Simulation summary

Al2CuKTe4 in #40
functional: r2SCAN+rVV10
calculated density: 4.42 g/cm^3
ΔE vs. competing phases: 56 meV/atom
cohesive energy: 3.44 eV atom⁻¹

CdZn2Sb2 in P-3m1
functional: r2SCAN meta-GGA
V/N: 24 A^3/atom

CoF3 in C2/c
functional: r2SCAN meta-GGA
maximum on-site magnetic moment: 3.01 Bohr magnetons
magnetisation μ0M: 0.00 T
energy by which FM order is favored over the best competing order: -155 meV per magnetic atom
measured: CoF3 (R-3c): ordered moment = 4.4 μB (for Co, 4.2 K)

Pd2ScLi in #225
functional: DFT (PBE)
calculated density: 6.83 g/cm^3
ΔE vs. competing phases: -25 meV/atom
cohesive energy: 4.01 eV atom⁻¹
density of states at the Fermi energy: 0.48 per eV per atom

BePt2 in #225
functional: r2SCAN meta-GGA
E_form: -0.5 eV atom⁻¹

Mg2PI in #166
functional: DFT (PBEsol)
lowest ω_opt(Γ) (< 0 if imaginary): 23.73 1/cm
average ε∞: 7.556
αV/3 (300 K): 21.42 ×10⁻⁶ K⁻¹
linear thermal expansivity normal to the c-axis at 300 K: 17.00 ×10⁻⁶ K⁻¹
αc at 300 K: 30.26 ×10⁻⁶ K⁻¹
Grüneisen parameter at 300 K: 1.832

NbCoB in P4/nmm
functional: r2SCAN meta-GGA
calculated density: 8.17 g/cm^3
ΔE vs. competing phases: 96 meV/atom
cohesive energy: 6.25 eV atom⁻¹
density of states at the Fermi energy: 0.75 per eV per atom

ZnCa2N2 in #139
functional: PET-OMAD-S (machine-learned potential)
lowest ω_opt(Γ) (< 0 if imaginary): 154.3 1/cm
average lattice thermal conductivity at 300 K: 9.075 W/(m K)
lattice thermal conductivity κ⊥ (normal to c) at 300 K: 8.566 W/(m K)
lattice thermal conductivity in the c direction at 300 K: 10.09 W/(m K)
directionally averaged lattice thermal conductivity at 300 K without isotope scattering: 9.441 W/(m K)

BiRh2Li in #225
functional: HSE06 hybrid DFT
computed VBM–CBM gap: 0.0 eV

Ga2ZnIr in #136
functional: r2SCAN meta-GGA
V/N: 18 A^3/atom

CsIO3 in #160
functional: DFT (PBE)
magnetic moment: 0.0 μ_B/atom

Gd3CuO6 in P-1
functional: r2SCAN meta-GGA
calculated density: 7.85 g/cm^3
ΔE vs. competing phases: 14 meV/atom
cohesive energy: 6.27 eV atom⁻¹

InYb2Si2 in #127
functional: r2SCAN meta-GGA
shear modulus: 49.4 GPa
E: 119 GPa

AlYBa2Se5 in #36
functional: r2SCAN+rVV10
magnetic moment: 0.0 μ_B/atom

AlGaCl4 in #62
functional: the Bethe-Salpeter equation (on r2SCAN's bands)
Eb^BSE (lowest singlet exciton): 1.117 eV
energy offset ΔE of the lowest optically bright exciton from the lowest singlet state: 324 meV
energy spacing from the lowest singlet exciton (S1) to the first nondark one: 324 meV
first bright exciton's total oscillator strength: 3.25 per nm³
f_osc (first bright exciton, optimal polarization): 9.7 per nm³
singlet–triplet exchange splitting of the lowest exciton: 1128.4 meV

inverse spinel VCo2O4 in #74
functional: r2SCAN+U
calculated density: 5.22 g/cm^3
ΔE vs. competing phases: -9 meV/atom

AlSb in F-43m, -3% uniaxial strain along [110]
functional: PBE+D3
strain energy: 6.908 meV/atom
axial stress under uniaxial loading (tensile positive): -2.484 GPa

ZrLu2Sb2 in #62
functional: r2SCAN+rVV10
largest principal plasma frequency: 2.78 eV
plasma frequency anisotropy ωp,mid/ωp,min: 1.0

GaSeBr in #58
functional: a calculation of effective masses (r2SCAN on HSE06+D3's structure, without spin-orbit coupling)
average hole effective mass: 1.27 m0
electron effective mass for density of states calculations: 0.30 m0
effective electron mass mn* in the direction of lowest mass: 0.21 m0
heaviest principal electron mass: 0.44 m0
CB to CB+1 separation ΔE at the CBM k-point: 0.66 eV
density of states effective mass of holes mdh: 2.69 m0

InTi2N in #194
functional: r2SCAN+rVV10
calculated density: 6.58 g/cm^3
ΔE vs. competing phases: -54 meV/atom
cohesive energy: 5.58 eV atom⁻¹
density of states at the Fermi energy: 0.53 per eV per atom
measured: density = 6.54 g/cm³ (theoretical density from lattice parameters)

AlZr3 in #221
functional: PET-OMAD-S (machine-learned potential)
V/N: 20 A^3/atom
measured: volume = 21.18 Å³/atom (diffraction)

ZrBr4 in #65
functional: r2SCAN+rVV10
calculated density: 4.34 g/cm^3
ΔE vs. competing phases: 61 meV/atom
cohesive energy: 3.90 eV atom⁻¹
measured: ZrBr4 (Pa-3): cohesive energy = 3.75 eV per atom (heats of formation); ZrBr4 (cubic, Pa-3): density = 3.98 g/cm³ (298 K)

NaCuSb in F-43m
functional: r2SCAN meta-GGA
lowest principal plasma energy: 5.50 eV
solar absorptance αs (flat surface): 38 %
localized surface plasmon resonance quality factor −ε1/ε2 at 555 nm: 0.35
reflectance R at λ = 555 nm: 28 %
daylight transmittance at a film thickness of 10 nm: 84 %
reflectance difference between polarizations at 555 nm: 0 points

hexagonal MgB2, external pressure of 10 GPa
functional: DFT (PBEsol)
V/N: 9 A^3/atom
measured: MgB2 (P6/mmm) at ambient pressure: volume = 9.68 Å³/atom (diffraction)

B3 AlP, +1.5% equibiaxial strain in (001)
functional: LDA (VWN)
remark: doubtful: the result may have an error that comes from the set-up or the analysis
me*: 0.35 m0

GaAlF6 in #148
functional: GW (G0W0 from PBE)
computed VBM–CBM gap: 10.7 eV

WBaON2 in #36
functional: HSE06 hybrid DFT
computed VBM–CBM gap: 1.8 eV

Al2ScN3 in #164
functional: DFT (PBEsol)
shear modulus (VRH average): 176.6 GPa
Young's modulus (Voigt–Reuss–Hill average): 425.6 GPa
elastic tensor component C11: 504.9 GPa
elastic tensor component C12: 126.6 GPa
elastic tensor component C13: 84.95 GPa

TiMoC in R3m, on the lattice of TiTaC
functional: DFT (PBEsol)
basal-plane resistivity scaling figure of merit (ρ0λ): 15.09 10⁻¹⁶ Ω m²
ρλ along the c-axis: 12.20 10⁻¹⁶ Ω m²

AlPtSi in #62
functional: r2SCAN meta-GGA
ΔE vs. competing phases: 5 meV/atom
density of states at the Fermi energy: 0.29 per eV per atom

C2HO2NS2 in #14
functional: r2SCAN+D4
V/N: 15 A^3/atom

GaBAsSb in R3m
functional: r2SCAN meta-GGA
me*: 0.30 m0